Within revM11, Ru2As2TeSe (P-1) (at the lattice parameters of Fe2As2TeSe) is found to have a computed VBM–CBM gap of 6.3 eV.

Within HSE, NaYTe2 (R-3m) is found to have a computed VBM–CBM gap of 1.8 eV.

Within HSEsol+SOC, TaNb2VN4 (Pmm2) is found to have a computed VBM–CBM gap of 0.0 eV.

Experiment gives bulk CuAlBr4 (P-42c) an optical gap of 4.39 eV (powder, diffuse reflectance onset). Within HSE, a (101) slab of alpha-copper(I) tetrabromoaluminate (15.0 Å thick film) is found to have a computed VBM–CBM gap of 4.1 eV.